First-principles data

Within PET-MAD, harmonic (on a structure that the potential relaxed and DFT didn't), CaSc5Al4 (P4/mmm) (element: Ca) is found to have a lowest zone-center optical phonon frequency (MLIP, imaginary shown as negative) of 71 cm^-1, a highest Γ-point phonon frequency without LO-TO splitting (machine-learning potential) of 294 cm^-1, a lowest phonon frequency at cell-doubling wavevectors from a machine-learning potential (negative if imaginary) of 31 cm^-1, a most negative phonon frequency (MLIP, 0 if no imaginary modes) of 0 cm^-1, a maximum phonon frequency (machine-learning potential) of 327 cm^-1 and an average vibrational frequency calculated with a machine-learned force field of 195 cm^-1. Within DFT-PBE, YCo2 (#194) is found to have a largest atomic magnetic moment of 1.26 Bohr magnetons, a saturation magnetization of 0.50 T, an abs((N_↑ − N_↓)/(N_↑ + N_↓)) at E_F of 59 % and an energy change from FM to the most stable non-FM ordering of 16 meV per magnetic atom. When YCo2 (amorphous) is measured, the saturation moment per atom is 1.07 μB (approximate, moment per Co atom). Within TPSS, TiAlN2 (P4/nmm) is found to have a cell volume per atom of 9.0 Å³/atom. SrLa2Ga2O7 (I4mm) was studied in PBE0, where its net magnetization equals 0.00 μ_B/atom. Within DFT-PBEsol, boron nitride (BN) (#216) (external pressure of 2 GPa) is found to have a cell volume per atom of 5.8 Å³/atom. As measured, BN (F-43m) at ambient pressure has a volume of 5.91 Å³/atom (diffraction). Within r2SCAN+rVV10, InPS4 (Pc) is found to have a static dielectric constant κ of 9.0. ScAlN2 (P3m1) (-3% biaxial strain in the (0001) plane) was studied in DFT-PBEsol (remark: doubtful), where its effective mass of electrons equals 0.83 m_e. Within DFT (r2SCAN), SrNi3Ge2 (#194) is found to have a ρ of 6.83 g/cm^3, a crystal binding energy relative to isolated atoms of 4.37 eV per atom and a density of states at the Fermi level of 0.428 per eV per atom. zinc blende iron mononitride was studied in DFT-PBEsol, where its cell volume per atom equals 9.2 Å³/atom. Experimentally, it has a volume of 9.99 Å³/atom (diffraction). Within PET-OMat-S+D3(BJ) (machine-learned potential), Ga2AlBN4 (P-42m) is found to have an enthalpy of formation of -0.83 eV per atom. Within DFT (r2SCAN), Mn2Cu2AsP (#21) is found to have a ρ of 6.12 g/cm^3, a decomposition energy (negative if stable) of 50 meV atom⁻¹ and a crystal binding energy relative to isolated atoms of 3.70 eV per atom. Within DFT (LDA), an atomically thin sheet of Tl4O3 (+1% in-plane biaxial strain) is found to have a conduction band minimum below the vacuum level of 3.93 eV. Within DFT-PBE, HfTiSi4(010) (#38) (7.2 Å thick layer) is found to have a γ_surf of 1.90 J m-2. Na2HgS2 (#14) was studied in r2SCAN+rVV10, where its ρ equals 4.51 g/cm^3, its decomposition energy (negative if stable) equals 7 meV atom⁻¹ and its crystal binding energy relative to isolated atoms equals 2.74 eV per atom. Within DFT (r2SCAN), TaNbS8 (#9) is found to have an effective mass of electrons of 0.87 m_e. Within DFT-PBEsol, yttrium nickel borocarbide (YNi2B2C) (#139) is found to have a phonon-limited basal-plane resistivity at 300 K of 26.38 μΩ·cm, a phonon contribution to the c-axis resistivity at 300 K of 37.49 μΩ·cm, an electron-phonon coupling constant λ of 0.588 and an electron mean free path (EMFP) at 300 K of 4.267 nm. Measurements on it find a resistivity of 50 μΩ cm (polycrystal, 300 K, four-probe) and a resistivity of 36 μΩ cm (single crystal, 300 K). Within DFT (r2SCAN), ScRu4Si3 (#139) is found to have a ρ of 8.43 g/cm^3, a crystal binding energy relative to isolated atoms of 6.17 eV per atom and a density of states at the Fermi level of 0.16 per eV per atom. Within HSE06@PBE, calcite CaCO3 (R-3c) is found to have a calculated smallest valence-to-conduction band gap at the same k-point of 7.397 eV. Hf2Co2Sn (#127) was studied in DFT (r2SCAN), where its ρ equals 11.65 g/cm^3, its decomposition energy (negative if stable) equals 33 meV atom⁻¹, its crystal binding energy relative to isolated atoms equals 5.46 eV per atom and its density of states at the Fermi level equals 0.24 per eV per atom. Ni2P3S (#4) was studied in DFT (r2SCAN), where its ρ equals 4.89 g/cm^3, its decomposition energy (negative if stable) equals 36 meV atom⁻¹, its crystal binding energy relative to isolated atoms equals 4.15 eV per atom and its density of states at the Fermi level equals 0.43 per eV per atom. KPdCrF6 (#216) (element: Pd) was studied in PBEsol+U+V (U and V by linear response), where its DFT+U+V bandgap E_g (PBEsol functional) equals 4.06 eV. RbKV2F6 (#194) was studied in r2SCAN+U, where its largest atomic magnetic moment equals 2.22 Bohr magnetons, its saturation magnetization equals 0.00 T and its energy change from FM to the most stable non-FM ordering equals -88 meV per magnetic atom. Within DFT (r2SCAN), K2HgPdF6 (Fm-3m) is found to have a largest atomic magnetic moment of 1.31 Bohr magnetons, a saturation magnetization of 0.00 T and an energy change from FM to the most stable non-FM ordering of -67.9 meV per magnetic atom. NiSiF6 (R-3) was studied in r2SCAN+U, where its enthalpy of formation equals -3.01 eV per atom.